Compound	Symmetry	System	Theory	Remark	Result	expt.
tetragonal ZrHfMg	I4mm	-	a learned potential, harmonic, on a structure that the potential relaxed and DFT didn't	-	ratio of the lowest phonon gap's upper edge to its lower (1 if there is no gap) by a learned potential 1; zero-point energy by a learned potential 27.8 meV per atom; vibrational entropy at 298 K by a learned potential 107.1 J/(mol K)	-
trigonal Pt2MgCaGe2	P-3m1	-	DFT (r2SCAN)	-	energy above hull 0.0 meV/atom; cohesive energy 4.65 eV/atom; states at Fermi level 0.37 per eV per atom; unenhanced Sommerfeld coefficient 5.16 mJ/(mol K²); density 8.82 g/cm³; formation energy with spin-orbit coupling -0.811 eV/atom	-
CaFeIn3O4	R-3m	-	PET-OMat, harmonic, at constant volume, on a structure that the potential relaxed and DFT didn't	-	harmonic heat capacity at 298 K by a learned potential 196.2 J/(mol K)	-
Y4Ni3In16	P4/mmm	-	DFT (r2SCAN)	-	energy above hull 29 meV/atom; cohesive energy 3.40 eV/atom; states at Fermi level 0.36 per eV per atom; unenhanced Sommerfeld coefficient 19.3 mJ/(mol K²); density 7.60 g/cm³	-
Sc4PtGe3	Pmm2	-	DFT (r2SCAN)	-	energy above hull 37 meV/atom; cohesive energy 5.16 eV/atom; states at Fermi level 0.59 per eV per atom; unenhanced Sommerfeld coefficient 11.04 mJ/(mol K²); density 6.42 g/cm³; formation energy with spin-orbit coupling -0.982 eV/atom	-
monoclinic ZnAuNi	P2_1/m	-	DFT (r2SCAN)	-	energy above hull 36 meV/atom; cohesive energy 3.33 eV/atom; states at Fermi level 0.42 per eV per atom; unenhanced Sommerfeld coefficient 3.00 mJ/(mol K²); density 12.84 g/cm³; formation energy with spin-orbit coupling -0.156 eV/atom	-
FeInF6	R-3	-	r²SCAN+U	-	isochoric heat capacity (50 K) 33.6 J/(mol K); isochoric heat capacity (100 K) 84.0 J/(mol K); isochoric heat capacity (200 K) 141.6 J/(mol K); isochoric heat capacity (298 K) 167.2 J/(mol K); isochoric heat capacity (600 K) 190.4 J/(mol K); isochoric heat capacity (1000 K) 196.0 J/(mol K)	-
hexagonal Ga2Pt3	P6_3/mmc	-	DFT (r2SCAN)	-	energy above hull 0.0 meV/atom; cohesive energy 5.18 eV/atom; states at Fermi level 0.12 per eV per atom; unenhanced Sommerfeld coefficient 1.45 mJ/(mol K²); density 14.4 g/cm³; formation energy with spin-orbit coupling -0.594 eV/atom	-
tetragonal Sn2Zr6O	P4/mnc	-	DFT (r2SCAN)	-	energy above hull 120 meV/atom; cohesive energy 5.76 eV/atom; states at Fermi level 0.54 per eV per atom; unenhanced Sommerfeld coefficient 11.52 mJ/(mol K²); density 7.36 g/cm³; formation energy with spin-orbit coupling -0.927 eV/atom	-
orthorhombic Pt5RhMo2	Amm2	-	DFT (r2SCAN)	-	energy above hull 69 meV/atom; cohesive energy 5.89 eV/atom; states at Fermi level 0.66 per eV per atom; unenhanced Sommerfeld coefficient 12.40 mJ/(mol K²); density 17.52 g/cm³; formation energy with spin-orbit coupling -0.246 eV/atom	-
monoclinic AuV(010) surface	P2_1/m	film 5.5 angstroms in thickness	PBEsol+DMFT	-	electronic heat capacity coefficient γ 5.898 mJ/(mol K²)	-
orthorhombic Sn2Ni5La	Immm	-	DFT (r2SCAN)	-	energy above hull 148 meV/atom; cohesive energy 4.43 eV/atom; states at Fermi level 0.86 per eV per atom; unenhanced Sommerfeld coefficient 16.16 mJ/(mol K²); density 8.38 g/cm³; formation energy with spin-orbit coupling -0.214 eV/atom	-
orthorhombic Al2Pt3Ni3	Pmmm	-	DFT (r2SCAN)	-	energy above hull 16 meV/atom; cohesive energy 5.41 eV/atom; states at Fermi level 0.44 per eV per atom; unenhanced Sommerfeld coefficient 8.24 mJ/(mol K²); density 13.04 g/cm³; formation energy with spin-orbit coupling -0.624 eV/atom	-
tetragonal Ga2ZnV	I-4m2	-	DFT (r2SCAN)	-	energy above hull 87 meV/atom; cohesive energy 3.11 eV/atom; states at Fermi level 0.34 per eV per atom; unenhanced Sommerfeld coefficient 3.20 mJ/(mol K²); density 7.37 g/cm³	-
amorphous Sb40P9Se51	-	-	r²SCAN+rVV10	a learned potential made the glass	vibrational entropy at 300 K 5.26 k_B per atom; zero-point energy 24.0 meV/atom	-
rhombohedral RhFe3Zn2O8	R-3m	-	r²SCAN+U	-	isochoric heat capacity (50 K) 31 J/(mol K); isochoric heat capacity (100 K) 98 J/(mol K); isochoric heat capacity (200 K) 209 J/(mol K); isochoric heat capacity (298 K) 267 J/(mol K); isochoric heat capacity (600 K) 325 J/(mol K); isochoric heat capacity (1000 K) 340 J/(mol K)	-
tetragonal AlTiRu2	P4/mmm	-	DFT (r2SCAN)	-	energy above hull 0.0 meV/atom; cohesive energy 6.04 eV/atom; states at Fermi level 0.58 per eV per atom; unenhanced Sommerfeld coefficient 5.44 mJ/(mol K²); density 8.33 g/cm³	-
tetragonal beryllium hydride (BeH2)	P4_2/mnm	-	r²SCAN, harmonic	-	ratio of the lowest phonon gap's upper edge to its lower (1 if there is no gap) by r2SCAN 1; zero-point energy by r2SCAN 169.4 meV per atom; vibrational entropy at 298 K by r2SCAN 20.1 J/(mol K)	BeH2 (phase not stated): standard entropy 17.6 J/(mol K) (298 K)
MoCo3	Pmmn	(001) surface, 8.8 Å film	PBEsol+DMFT	-	electronic heat capacity coefficient γ 31.608 mJ/(mol K²)	-
Ge3P4	P-43m	-	DFT (r2SCAN)	-	vibrational entropy (50 K) 15.4 J/(mol K); vibrational entropy (100 K) 52.5 J/(mol K); vibrational entropy (200 K) 126.7 J/(mol K); vibrational entropy (298 K) 184.8 J/(mol K); vibrational entropy (600 K) 298.2 J/(mol K); vibrational entropy (1000 K) 385.7 J/(mol K)	-
tetragonal Ti5Si4	P4_12_12	-	PBEsol+DMFT at 600 K with a fixed double counting	-	magnetic ions' share of the states at the poorer edge of the gap by DMFT, taken as 0 if there is no gap or a wide band sets it 0.00 %; electronic heat capacity coefficient by DMFT 17.1 mJ/(mol K²)	-
monoclinic Y6O10	C2/m	-	PET-MAD, harmonic, on a structure that the potential relaxed and DFT didn't	-	ratio of the lowest phonon gap's upper edge to its lower (1 if there is no gap) by a learned potential 1.38; zero-point energy by a learned potential 60.2 meV per atom; vibrational entropy at 298 K by a learned potential 328 J/(mol K)	-
HfZr2C2	Immm	-	DFT (r2SCAN)	-	energy above hull 70 meV/atom; cohesive energy 7.42 eV/atom; states at Fermi level 0.44 per eV per atom; unenhanced Sommerfeld coefficient 5.20 mJ/(mol K²); density 8.28 g/cm³; formation energy with spin-orbit coupling -0.830 eV/atom	-
tetragonal cadmium diphosphide (CdP2)	I4_122	-	PET-OMAD-S (machine-learned potential)	-	mean linear thermal expansion coefficient at 300 K 7.384 10⁻⁶/K; mean Grüneisen parameter at 300 K 0.652; heat capacity at constant pressure at 300 K 66.54 J/(mol K); entropy at 298.15 K 91.59 J/(mol K)	CdP2 (P43212): heat capacity 68.19 J/(mol K) (300 K)